DFT results

At the CAM-B3LYP+SOC level, K2InCl5 in C2 shows a theoretical band gap of 7.93 eV.
According to r²SCAN+U, trirutile Fe2TeO6 has an elastic constant (C11) of 263 GPa, an elastic constant (C12) of 168 GPa, an elastic constant (C13) of 144 GPa, an elastic constant (C33) of 412 GPa, an elastic constant (C44) of 104 GPa and an elastic constant (C66) of 184 GPa.
According to DFT (r2SCAN), BaRhN in P42/mmc has an interband ε2 (3 eV) of 6.8 and an interband ε2 (5 eV) of 3.7.
When unstrained CaS (Fm-3m) is measured, the volume is 23.03 Å³/atom (diffraction). At the BEEF-vdW level, CaS in P63/mmc (-0.5% uniaxial strain along [11-20]) shows a volume of 23.9 Å³/atom.
At the r²SCAN+rVV10 level, MoNF3 in P-1 shows a shear modulus of 12.8 GPa, a Young's modulus of 31.8 GPa, a Poisson ratio of 0.24, a density of 3.76 g/cm³, a hydrostatic bulk modulus of 15.4 GPa and a universal anisotropy index of 2.9.
At the DFT-PBEsol level, NbRu2Cu in P4/mmm shows a lowest optical phonon at the zone centre (negative if imaginary) of 158.6 cm⁻¹, a resistivity from phonons at 300 K (in the basal plane) of 15.63 μΩ cm, a resistivity from phonons at 300 K (along c) of 21.87 μΩ cm, an electron-phonon coupling constant λ of 0.398 and an electrons' mean free path at 300 K of 5.136 nm.
At the r²SCAN+U+rVV10 level, Rb2TlMnCl6 in P-1 shows a theoretical band gap with spin-orbit coupling of 0.00 eV.
According to DFT (r2SCAN), La3CoSi2 in Pnma has a largest spin moment within a sphere of 1.10 μB and a best other order less best altermagnet of -1.9 meV per magnetic atom.
As measured, TiNiSn (F-43m) has a thermal conductivity of 8 W/(m K) (half-Heusler, polycrystal, 298 K, approximate, total, arc melted and annealed, steady state). At the Boltzmann equation in r²SCAN level, half-Heusler TiNiSn shows a share of the lattice thermal conductivity that is tunnelling between modes at 300 K by the Boltzmann equation in r2SCAN of 0.48 %, a ratio of the best direction's lattice thermal conductivity to the worst's at 300 K by the Boltzmann equation in r2SCAN of 1.00, a lattice thermal conductivity in its worst direction at 300 K by the Boltzmann equation in r2SCAN of 17.69 W/(m K), a mean width of the phonons, as a share of their frequency, at 300 K by the Boltzmann equation in r2SCAN of 0.57 %, a mean lattice thermal conductivity at 300 K by the Boltzmann equation in r2SCAN of 17.69 W/(m K) and a mean lattice thermal conductivity in r2SCAN at 300 K in grains of 20 nm of 4.28 W/(m K).
According to DFT (r2SCAN), the (10-10) surface of Hf4GaC2 in P63/mmc has a work function of 3.56 eV.
According to DFT (r2SCAN), Cs2AgPBr6 in Fm-3m has an energy of formation of -1.18 eV/atom.
At the DFT (r2SCAN) level, Au4In3Sb in Pmm2 shows an energy of formation of -0.19 eV/atom.
At the DFT (r2SCAN) level, the 121Sb Mössbauer spectrum of La3Zn2Sb3O14 in R-3m shows an isomer shift against InSb (Sb) of 8.00 mm/s, a quadrupole coupling (Sb) of 6.77 mm/s, a field gradient Vzz (Sb) of -15.4 ×10²¹ V/m² and a field gradient's asymmetry (Sb) of 0.06.
According to r²SCAN with HSE06 band edges, Co on Li's site in K2LiAlP2 in Ibam (in the growth that favours it most) (remark: further charges may be stable) has a formation energy with Fermi level at valence band top (charge +1) of 0.18 eV, a formation energy with Fermi level at valence band top (charge 0) of 1.09 eV, a formation energy with Fermi level at valence band top (charge -1) of 3.66 eV and a formation energy with Fermi level at valence band top (charge -2) of 6.67 eV.
At the r²SCAN+rVV10 level, ordered Ba0.5Sr0.5S in R3m shows a field gradient Vzz (Ba) of -9.25 ×10²¹ V/m², a field gradient's asymmetry (Ba) of 0.00, a quadrupole coupling size (Ba) of 52.8 MHz, a highest NQR line (Ba) of 26.4 MHz, a field gradient Vzz (Sr) of 0.63 ×10²¹ V/m² and a field gradient's asymmetry (Sr) of 0.00.
At the DFT (r2SCAN) level, Ce2NpHfN4 in P2/m shows a nearest neighbours (Hf–N) of 2.25 Å, a nearest neighbours (Np–N) of 2.39 Å and a nearest neighbours (Ce–N) of 2.49 Å.